BaMn<sub>2</sub>TiSi<sub>2</sub>O<sub>10</sub> (space group P2<sub>1</sub>/m, #11); hybrid DFT (HSE06); calculated min. direct gap: 1.79 eV
Li<sub>2</sub>MgPdO<sub>4</sub> (space group P2/m, #10); hybrid DFT (HSE06); calculated min. direct gap: 2.65 eV; calculated E<sub>g</sub> (with SOC): 2.54 eV
matlockite-type barium fluoride chloride; HSE06+D3; calculated min. direct gap: 6.78 eV
La<sub>2</sub>CuAlO<sub>6</sub> (space group R32, #155); hybrid DFT (HSE06); calculated min. direct gap: 2.40 eV; theoretical density: 6.91 g cm⁻³; E<sub>hull</sub> (compound itself excluded from the hull): 53 meV per atom
CdGaSbO<sub>5</sub> (space group C2/c, #15); hybrid DFT (HSE06); calculated min. direct gap: 3.35 eV; calculated E<sub>g</sub> (with SOC): 3.35 eV; calculated lowest direct energy gap with spin–orbit effects: 3.35 eV
Eu<sub>2</sub>TmTaO<sub>6</sub> (space group C2/m, #12); hybrid DFT (HSE06) (remark: 4f levels left out); calculated min. direct gap: 1.95 eV
Li<sub>2</sub>FeF<sub>4</sub> (space group Cmmm, #65); r2SCAN+U; calculated min. direct gap: 3.42 eV
Li<sub>2</sub>FeCrO<sub>4</sub> (space group P-1, #2); hybrid DFT (HSE06); calculated min. direct gap: 2.98 eV
LiGaTi2O6 (space group C2/m); DFT (r2SCAN); calculated min. direct gap: 3.42 eV
witherite (BaCO3) (space group Pnma); PBE0; calculated min. direct gap: 7.05 eV
aluminum orthoarsenate (space group C222<sub>1</sub>, #20); hybrid DFT (HSE06); calculated min. direct gap: 6.23 eV; calculated E<sub>g</sub> (with SOC): 6.23 eV
CaNiMoO(PO<sub>4</sub>)<sub>2</sub> (space group Pnma, #62); hybrid DFT (HSE06); calculated min. direct gap: 2.10 eV
RbAuTe<sub>2</sub> (space group P4/mbm, #127); hybrid DFT (HSE06); calculated min. direct gap: 1.71 eV; calculated E<sub>g</sub> (with SOC): 1.03 eV; calculated lowest direct energy gap with spin–orbit effects: 1.57 eV
Hg<sub>2</sub>CdTe<sub>3</sub> (space group Cc, #9); HSE06+D3; calculated min. direct gap: 0.59 eV; calculated E<sub>g</sub> (with SOC): 0.28 eV; theoretical density: 7.42 g cm⁻³; E<sub>hull</sub> (compound itself excluded from the hull): 4 meV per atom
CaEu3Nb2O9 (space group P-3m1); hybrid DFT (HSE06); calculated min. direct gap: 1.72 eV
Zn2MoO4(SeO3) (space group P21), on the r2SCAN structure; evGW0; calculated min. direct gap: 6.68 eV
TlCdCo<sub>2</sub>Br<sub>8</sub> (space group P-1, #2); hybrid DFT (HSE06); calculated min. direct gap: 0.47 eV
Sr<sub>2</sub>YFe<sub>2</sub>AlO<sub>7</sub> (space group Ima2, #46); r2SCAN+U; calculated min. direct gap: 2.02 eV
NiWO4 (space group Pc); r2SCAN+U+rVV10; calculated min. direct gap: 2.13 eV [expt.: NiWO4 (P2/c): smallest direct gap 3.0 eV (nanostructure, UV-Vis-NIR absorbance)]
C<sub>16</sub>H<sub>13</sub>FN<sub>2</sub>O<sub>2</sub> (space group P-1, #2); hybrid DFT (HSE06); calculated min. direct gap: 3.53 eV; calculated E<sub>g</sub> (with SOC): 3.47 eV
HfMoO<sub>4</sub> (space group C2/m, #12); GW (G₀W₀@r2SCAN); calculated min. direct gap: 1.08 eV; calculated E<sub>g</sub> (with SOC): 1.03 eV; quasi-particle pole strength at the valence band top: 0.69; quasiparticle residue at the bottom of the conduction band: 0.70
Ag<sub>3</sub>Sc<sub>3</sub>TiSe<sub>8</sub> (space group R-3m, #166); hybrid DFT (HSE06); calculated min. direct gap: 1.24 eV; calculated E<sub>g</sub> (with SOC): 1.01 eV; calculated lowest direct energy gap with spin–orbit effects: 1.09 eV
Li<sub>4</sub>Ga<sub>3</sub>Si<sub>3</sub>O<sub>12</sub>Br (space group P-43n, #218); hybrid DFT (HSE06); calculated min. direct gap: 5.62 eV; calculated E<sub>g</sub> (with SOC): 5.48 eV; calculated lowest direct energy gap with spin–orbit effects: 5.48 eV
Li<sub>6</sub>FeV(CO<sub>3</sub>)<sub>2</sub>(PO<sub>4</sub>)<sub>2</sub> (space group Pm, #6); hybrid DFT (HSE06); calculated min. direct gap: 3.36 eV
C<sub>28</sub>H<sub>24</sub>CoN<sub>6</sub>O<sub>8</sub> (space group P-1, #2); r2SCAN+rVV10; calculated min. direct gap: 1.72 eV
BaSrLaIn<sub>5</sub>As<sub>6</sub> (space group P3m1, #156); r2SCAN+rVV10; calculated min. direct gap: 0.27 eV
CuAl<sub>2</sub>SnSiAs<sub>5</sub> (space group P1, #1); hybrid DFT (HSE06); calculated min. direct gap: 1.45 eV; calculated E<sub>g</sub> (with SOC): 1.39 eV
Ba<sub>3</sub>Se<sub>2</sub>S (space group C2/c, #15); r2SCAN+rVV10; calculated min. direct gap: 2.51 eV
MgNiP<sub>2</sub>O<sub>7</sub> (space group P2<sub>1</sub>, #4); r2SCAN+U; calculated min. direct gap: 4.58 eV
CdNiF<sub>4</sub> (space group Cmmm, #65); hybrid DFT (HSE06); calculated min. direct gap: 4.80 eV
K<sub>2</sub>SrHgF<sub>8</sub> (space group P2/m, #10); hybrid DFT (HSE06); calculated min. direct gap: 1.57 eV; calculated E<sub>g</sub> (with SOC): 1.46 eV
NaCeZrS<sub>4</sub> (space group Imma, #74); hybrid DFT (HSE06); calculated min. direct gap: 1.85 eV